| formula | space group | functional | result | expt. |
|---|---|---|---|---|
| MnNiO₄Zn | #91 | r²SCAN+U | local magnetic moment on Ni -1.67 μB; local magnetic moment on Mn 2.62 μB | - |
| La₃MnO₆ | #36 | r²SCAN+U | local magnetic moment on Mn 3.17 μB | - |
| Ni2RhPd | I4/mmm | r2SCAN | local magnetic moment on Ni 0.99 μB; local magnetic moment on Rh 0.94 μB; local magnetic moment on Pd 0.35 μB | - |
| EuS₃Y₂ | #164 | r2SCAN | local magnetic moment on Eu 6.78 μB | - |
| Am₂O₈Ti₃ | #12 | r²SCAN+U | local magnetic moment on Am 5.76 μB | - |
| Ac₃CuMn₂O₉ | #164 | r²SCAN+U | local magnetic moment on Cu -0.62 μB; local magnetic moment on Mn 3.02 μB | - |
| SrAm2(PO4)2 | R-3m | r2SCAN | local magnetic moment on Am 6.25 μB | - |
| EuPdIn2 | Cmcm | r2SCAN | local magnetic moment on Eu 6.80 μB | - |
| AuFePd₁₄ | #38 | r2SCAN | local magnetic moment on Fe 3.61 μB; local magnetic moment on Au 0.07 μB | - |
| Ba₂CoIr₃O₁₂ | #12 | r²SCAN+U | local magnetic moment on Co -1.12 μB | - |
| CaRhBi2 | P4/nmm | r²SCAN+rVV10 | local magnetic moment on Rh 0.33 μB | - |
| CrFe₆Ge | #123 | r2SCAN | local magnetic moment on Cr -2.50 μB; local magnetic moment on Ge -0.07 μB | - |
| Cl₇IrNa₃ | #8 | r²SCAN+rVV10 | local magnetic moment on Ir 0.54 μB | - |
| SrLa2Rh | P63/mmc | r2SCAN | local magnetic moment on Sr 0.06 μB; local magnetic moment on Rh 0.03 μB | - |
| FeCoAs4 | P2/m | r2SCAN | local magnetic moment on Fe -0.81 μB; local magnetic moment on Co 0.73 μB | - |
| Ba4NpSe6 | R-3c | r²SCAN+rVV10 | local magnetic moment on Np 3.04 μB; local magnetic moment on Se -0.04 μB | - |
| copper selenate (CuSeO₄) | #20 | r²SCAN+U | local magnetic moment on Cu 0.74 μB | CuSeO4 (Pnma): ordered moment = 0.9 μB (for Cu, 7.2 K) |
| BaCu₂GaSe₄ | #121 | r2SCAN | local magnetic moment on Cu 0.05 μB | - |
| AlRuTaV | #216 | r2SCAN | local magnetic moment on Ta 0.04 μB; local magnetic moment on V 2.24 μB; local magnetic moment on Ru 0.25 μB | - |
| C12H30Cl2N2NiO6 | P-1 | r²SCAN+rVV10 | local magnetic moment on N 0.05 μB; local magnetic moment on Ni 1.64 μB | - |
| As₄Cr₃Mn | #10 | r2SCAN | local magnetic moment on Mn 3.78 μB | - |
| F₆GdK₂Rb | #12 | r2SCAN | local magnetic moment on Gd 6.84 μB | - |
| cubic quadruple perovskite BiMn₇O₁₂ | - | r2SCAN | local magnetic moment on Bi 0.03 μB; local magnetic moment on O 0.03 μB | - |
| CrGaNiRu | #216 | r2SCAN | local magnetic moment on Cr 2.45 μB; local magnetic moment on Ni 0.65 μB; local magnetic moment on Ru -0.09 μB | - |
| Ag₂Br₆MnNa | #146 | r²SCAN+U+rVV10 | local magnetic moment on Mn 4.55 μB | - |
| CaO₆RhTe | #163 | r2SCAN | local magnetic moment on Rh 0.51 μB | - |
| N₆PuSr₃U₂ | #12 | r2SCAN | local magnetic moment on U 1.12 μB; local magnetic moment on Pu 4.33 μB | - |
| Fe₄InY | #216 | r2SCAN | local magnetic moment on Y -0.32 μB; local magnetic moment on Fe 2.78 μB; local magnetic moment on In -0.10 μB | - |
| CoIn₂Sn | #63 | r2SCAN | local magnetic moment on Co 0.74 μB | - |
| Co₇IrMnZr₃ | #160 | r2SCAN | local magnetic moment on Mn 3.97 μB; local magnetic moment on Ir 0.39 μB | - |
| F₇FeNa₂Ni weberite | - | r²SCAN+U | local magnetic moment on Ni -1.73 μB; local magnetic moment on Fe 4.08 μB | ordered moment = 2.2 μB (weberite, for Ni), ordered moment = 4.93 μB (for Fe, 4.2 K, neutron powder diffraction) |
| ScCoZn | P-62m | r2SCAN | local magnetic moment on Sc -0.12 μB | - |